{"compound": "GaAuBi2", "space_group": "R3m", "method": "vdW-DF", "lowest optical phonon at the zone centre (negative if imaginary) [cm⁻¹]": 14.97}
{"compound": "Zr3SnO8", "space_group": "I-42m", "system": "conduction electrons", "method": "HSE06 with spin–orbit coupling", "highest power factor over relaxation time (300 K) [×10¹⁰ W/(m K² s)]": 15, "highest power factor over relaxation time (600 K) [×10¹⁰ W/(m K² s)]": 33, "highest power factor over relaxation time (900 K) [×10¹⁰ W/(m K² s)]": 41}
{"compound": "YCo2Si2", "space_group": "I4/mmm", "system": "at 5 GPa", "method": "OFR2", "calculated band gap [eV]": 0.00}
{"compound": "La2RhGa3", "space_group": "Fmmm", "method": "DFT-r2SCAN", "states at the Fermi level per eV per atom of its element (La 5d)": 0.66, "states at the Fermi level per eV per atom of its element (La 4f)": 0.099, "states at the Fermi level per eV per atom of its element (Rh 4d)": 0.59, "states at the Fermi level per eV per atom of its element (Ga 4s)": 0.029, "states at the Fermi level per eV per atom of its element (Ga 4p)": 0.54}
{"compound": "MgCu2Ga3", "space_group": "Immm", "method": "DFT-r2SCAN", "reflectance (450 nm) [%]": 73, "reflectance (550 nm) [%]": 75, "reflectance (633 nm) [%]": 77, "reflectance (650 nm) [%]": 77}
{"compound": "Nb8Fe2PdSb4", "space_group": "I-42m", "method": "DFT-r2SCAN", "density [g/cm³]": 8.71}
{"compound": "Ruddlesden-Popper Ba2SnO4", "space_group": "I4/mmm", "system": "electrons", "method": "r²SCAN with spin–orbit coupling", "Seebeck coefficient at 300 K (doping 1e+18 per cm³) [μV/K]": -376, "Seebeck coefficient at 300 K (doping 1e+19 per cm³) [μV/K]": -188, "Seebeck coefficient at 300 K (doping 1e+20 per cm³) [μV/K]": -57}
{"compound": "YGaS3", "space_group": "Ama2", "system": "missing sulfur atom, site 4b at 0.25 0.07 0.71, in the growth that favours it most", "method": "r²SCAN+rVV10 with HSE06 band edges", "formation energy with Fermi level at valence band top (charge +2) [eV]": -1.15, "formation energy with Fermi level at valence band top (charge +1) [eV]": 0.72, "formation energy with Fermi level at valence band top (charge 0) [eV]": 2.34, "formation energy with Fermi level at valence band top (charge -1) [eV]": 4.55, "formation energy with Fermi level at valence band top (charge -2) [eV]": 6.91}
{"compound": "Sc3Mg2Ir", "space_group": "Cmmm", "method": "DFT-r2SCAN", "mean Bader charge (Sc) [e]": 1.29, "mean Bader charge (Ir) [e]": -3.58}
{"compound": "ScIrAl", "space_group": "Pnma", "method": "DFT-r2SCAN", "unscreened plasma energy of free electrons [eV]": 3.63, "least unscreened plasma energy over polarisations [eV]": 2.28, "lowest plasmon [eV]": 16.78, "plasmonic quality −ε1/ε2 at 633 nm": 0.01, "sunlight absorbed by an opaque piece [%]": 42, "daylight through a 10 nm film [%]": 25}
{"compound": "TlHF2", "space_group": "R-3m", "system": "-1% uniaxial strain along [0001]", "method": "vdW-DF3-opt2", "calculated smallest direct gap [eV]": 4.181}
{"compound": "VP2", "space_group": "C2/m", "system": "electrons", "method": "HSE06 with spin–orbit coupling", "highest power factor over relaxation time (300 K) [×10¹⁰ W/(m K² s)]": 4.6, "highest power factor over relaxation time (600 K) [×10¹⁰ W/(m K² s)]": 15, "highest power factor over relaxation time (900 K) [×10¹⁰ W/(m K² s)]": 24}
{"compound": "TaVPt2", "space_group": "P4/mmm", "method": "DFT-r2SCAN", "permittivity at 633 nm (ε1)": -1.6, "permittivity at 633 nm (ε2)": 29}
{"compound": "Fm-3m SrO(100) on Fd-3m MgIn2S4(100)", "method": "r²SCAN+rVV10", "work of separation [J/m²]": 0.588, "shortest distance across [Å]": 2.11, "interface dipole [eV]": -2.60}
{"compound": "Cs3VS4", "space_group": "Pnma", "method": "r²SCAN+rVV10", "volume [Å³/atom]": 33.5, "observed": "volume = 33.38 Å³/atom (153 K, diffraction)"}
{"compound": "Hf4InSnB2", "space_group": "P-6m2", "system": "119Sn nuclear gamma resonance (NGR) spectrum", "method": "DFT-r2SCAN", "isomer shift against CaSnO3 or SnO2 (Sn) [mm/s]": 2.08, "quadrupole splitting (Sn) [mm/s]": 2.73, "field gradient Vzz (Sn) [×10²¹ V/m²]": -32.9, "field gradient's asymmetry (Sn)": 0.00}